Computed values

Compound; Space group; Theory; Remark; Cell volume per atom [Å³/atom]; experimental value
BaLa2YRu; P4/mmm; r²SCAN; -; 36.4; -
orthorhombic Hf1 Mg5 Pt6; Cmmm, #65; r²SCAN; -; 16.0; -
monoclinic As4 Ni1 Pd1; P2_1/c, #14; r²SCAN; -; 17.1; -
monoclinic Br2 Cl6 Tl3 U1; C2/m, #12; r2SCAN+rVV10; -; 33.8; -
D022-MgAl3; -; GGA-PBEsol; -; 17.5; -
trigonal C2 P2 Ta3 V1; P-3m1, #164; HSEsol; -; 12.5; -
hexagonal Fe2 Ge1 Sc1; P6_3/mmc, #194; r²SCAN; -; 15.9; -
monoclinic Ge1 Se2 Y3; C2/m, #12; SevenNet-l3i5 (machine-learned potential); -; 24.9; -
cubic Ag2 B1 Li6; Fm-3m, #225; optB86b-vdW; -; 15.5; -
MgNi4Bi; F-43m; r²SCAN; -; 13.8; -
orthorhombic carbon diselenide; C222_1, #20; PBEsol+D3(BJ); doubtful: it relaxed to a cell whose proportions differ from the given one's by over 8%; 19.7; -
tetragonal Se5 Tl2; I4/m, #87; GGA-PBEsol; -; 27.7; -
Ag4Zn; Immm; r²SCAN; -; 16.6; -
monoclinic Ge1 La6 Ru2; C2/c, #15; r²SCAN; -; 29.5; -
Na3Cu4S4; Pbam; r²SCAN; -; 17.6; volume 17.96 Å³/atom (diffraction)
orthorhombic Al3 Au5; Cmmm, #65; HSE12s+SOC; -; 16.3; -